Calculated properties

Calculations on holes in Ba3AsN in C2/m with r2SCAN + SOC yield a maximum power factor divided by relaxation time at 300 K of 8.3 ×10¹⁰ W/(m K² s), a maximum power factor divided by relaxation time at 600 K of 18 ×10¹⁰ W/(m K² s) and a maximum power factor divided by relaxation time at 900 K of 27 ×10¹⁰ W/(m K² s).
With HSE06, we obtain for wurtzite InAs in P6_3mc ((10-10) in-plane biaxial strain of +1.6%) a computed direct gap E_g,dir of 0.258 eV. In the lab, InAs (wurtzite, P63mc) shows a band gap of 0.48 eV (nanostructure, 10 K, polarized photocurrent spectroscopy).
Calculations on triclinic intermetallic AgAu4Zn7 in P-1 with r²SCAN yield an Ag 4d partial density of states at the Fermi level per eV per Ag atom of 0.030, an Au 5d partial density of states at the Fermi level per eV per Au atom of 0.048 and a Zn 3d partial density of states at the Fermi level per eV per Zn atom of 0.004.
Calculations on hexagonal Zr5GeBi3 in P6_3/mcm with r²SCAN yield a number of 6s electrons per bismuth atom in filled states of 1.6, an E_F-referenced center of mass of the occupied Bi 6s partial DOS of -12.09 eV, a number of 6p electrons per bismuth atom in filled states of 3.5 and an E_F-referenced center of mass of the occupied Bi 6p partial DOS of -3.91 eV.
Calculations on rhombohedral AlSiS in R-3m with r2SCAN + SOC (remark: The undoped crystal's own electrons and holes change the coefficient by 10 μV/K or more up to 10¹⁸ per cm³ at 900 K, and the second set's often at heavier doping and lower temperature too. Those values hang on the gap, and on giving electrons and holes the same relaxation time. r2SCAN usually makes a gap too narrow. HSE06 gives these bands a gap of 1.47 eV) yield a n_i(600 K) of 2.4e+15 per cm³ and a n_i(900 K) of 1.5e+17 per cm³.
With r2SCAN+rVV10, we obtain for a BiBrTe/In2Se3-tet heterobilayer an E_b of 11.74 meV/Å² and an interlayer distance d of 3.597 angstrom.
Calculations on PbHf0.25Sn0.75O3/KNbO3 on PbHf0.25Sn0.75O3(001) with a dielectric-dependent hybrid + SOC yield a ΔE_v (PbHf0.25Sn0.75O3 relative to KNbO3) of 0.222 eV, a computed energy gap of PbHf0.25Sn0.75O3 of 3.796 eV and a computed energy gap of KNbO3 of 2.732 eV.
Calculations on Nb3Fe5B2 in P4/mbm with r²SCAN yield a first-neighbor distance r(Fe–B) of 2.10 angstrom, a first-neighbor distance r(Nb–Fe) of 2.53 angstrom and a first-neighbor distance r(Nb–B) of 2.54 angstrom.
Calculations on orthorhombic CaBi2O4 (calcium bismuth oxide) in Pnma with r²SCAN yield a Bader partial charge averaged over Ca sites of 1.59 e, a Bader partial charge averaged over Bi sites of 1.82 e and a Bader partial charge averaged over O sites of -1.31 e.
Calculations on K2Ti12O25 in P1 with HSE06 (remark: without LO-TO splitting) yield a highest-frequency Γ mode without LO–TO splitting of 964 1/cm.
Calculations on tetragonal SrCaFe2As2F2 in P4mm with r2SCAN and PBEsol+U yield an electronic part of the relative permittivity (ε_el) of 15.5, an ionic contribution to the dielectric constant of 6.44, a refractive index of 3.94, a birefringence magnitude of 2.303, a sub-gap reflectivity R of 0.354 and an electronic polarisability of 27.5 Å³ per formula unit.
With r²SCAN, we obtain for orthorhombic RbLi(BH4)2 in Cmc2_1 a m*_h,∥c of 5.3 m₀, a hole eff. mass (a direction) of 11 m₀ and a b-axis hole mass m_h,b of 16 m₀.